Simulation summary

Within r2SCAN+rVV10, lutetium polonide (space group Fm-3m, cubic) is found to have a formation energy of -0.83 eV/atom.

Within a learned potential, which relaxed it where DFT didn't, Ba3Ge2Te (space group Cmmm) is found to have a relaxed volume (MLIP only) of 37.04 A^3/atom, a formation energy (MLIP relaxation, no DFT) of -1.067 eV/atom and a ML-predicted energy above hull at the ML-relaxed geometry of 84 meV per atom.

Within r2SCAN, L21 Pd$_{2}$ZrAl is found to have a crystal density of 8.30 g/cm3, a cohesion energy of 5.20 eV/atom and a density of states at the Fermi energy of 0.64 per eV per atom.

YNi4P2 (space group P42/mnm) was studied in r2SCAN, where its calculated band gap E$_{g}$ equals 0.00 eV.

Within r2SCAN+U, K7Co8O16 (space group P4mm) is found to have a mean atomic volume of 14.7 A^3/atom.

Within r2SCAN, LiAlS2 (space group I-42d) is found to have a crystal density of 2.06 g/cm3.

the Co-Ni-Be compound CoNiBe$_{2}$ (space group Fm-3m, cubic) was studied in r2SCAN, where its r2SCAN resistivity of a square wire of width 8 nm at 300 K equals 13.6 μΩ·cm.

NaLiZn2Bi2 (space group P-3m1) was studied in r2SCAN, where its magnetic moment per atom equals 0.00 μB/atom.

titanium dioxide (space group P4$_{2}$/nmc, tetragonal) was studied in r2SCAN (remark: doubtful: the cell is unstable against strain in DFT), where its second-order elastic constant C$_{11}$ equals 275.8 GPa, its second-order elastic constant C$_{12}$ equals 363.8 GPa, its second-order elastic constant C$_{13}$ equals 66.08 GPa, its second-order elastic constant C$_{33}$ equals 171.9 GPa and its second-order elastic constant C$_{44}$ equals -144.1 GPa.

Within r2SCAN, the yttrium manganese ruthenium oxide YMnRuO$_{6}$ (space group P-31c, trigonal) is found to have a mean atomic volume of 11.8 A^3/atom.

Within r2SCAN+U, KPdVF7 (space group C2/c) is found to have a crystal density of 3.25 g/cm3.

In the lab, MnSe (F-43m) shows a band gap of 3.4 eV (film). manganese selenide (space group P6$_{3}$/mmc, hexagonal) was studied in HSE06, where its calculated direct gap E$_{g}$^dir equals 2.88 eV.

Within r2SCAN, the potassium tantalum tungsten oxide K$_{2}$Ta$_{2}$WO$_{9}$ (space group Cm, monoclinic) is found to have a mean atomic volume of 13.1 A^3/atom.

the titanium chromium silicide TiCrSi (space group P4/nmm, tetragonal) was studied in PBE, where its crystal density equals 5.12 g/cm3, its cohesion energy equals 5.18 eV/atom and its density of states at the Fermi energy equals 0.91 per eV per atom.

Within r2SCAN, aluminum vanadate (space group P-1, triclinic) is found to have a magnetic moment per atom of 0.00 μB/atom.

A 2D slab of HfSnTe2Se2 was studied in RPBE (remark: doubtful), where its work function equals 5.51 eV.

the platinum copper antimonide Pt$_{5}$Cu$_{4}$Sb (space group C2/m, monoclinic) was studied in r2SCAN, where its crystal density equals 15.45 g/cm3, its cohesion energy equals 4.77 eV/atom and its density of states at the Fermi energy equals 0.359 per eV per atom.

In the lab, MgAg (Pm-3m) shows a density of 6.013 g/cm³ (beta', single crystal, 350 K) and a = 3.287 Å (CsCl type (B2)). B2 MgAg (space group Pm-3m) was studied in PBEsol, where its crystal density equals 6.210 g/cm3, its nearest-neighbor distance averaged over all atoms equals 2.842 Å, its a equals 3.282 Å and its average of the 8 shortest interatomic distances from the Ag site equals 2.842 Å.

the cesium tungsten selenide Cs$_{2}$WSe$_{4}$ (space group Fd-3m, cubic) was studied in r2SCAN, where its calculated band gap E$_{g}$ equals 2.53 eV.

Experiment gives TaC (Fm-3m) a resistivity of 25 μΩ cm (295 K, handbook value). Within r2SCAN, rocksalt tantalum carbide is found to have a bulk resistivity at room temperature of 19.8 μΩ·cm.

SrCa4O5 (space group Immm) was studied in HSE06, where its mean atomic volume equals 14.5 A^3/atom.

Within PBE+U, the thallium iron chromium fluoride TlFeCrF$_{6}$ (space group I-4m2, tetragonal) is found to have a formation energy of -2.67 eV/atom.

Ra$_{4}$AcSbPo$_{4}$ (space group I4/mmm, tetragonal) was studied in r2SCAN+rVV10, where its crystal density equals 7.37 g/cm3 and its cohesion energy equals 3.96 eV/atom.

Within PBEsol, the zirconium scandium nitride Zr$_{3}$ScN$_{4}$ (space group Pm-3m, cubic) is found to have a bulk modulus B of 258 GPa.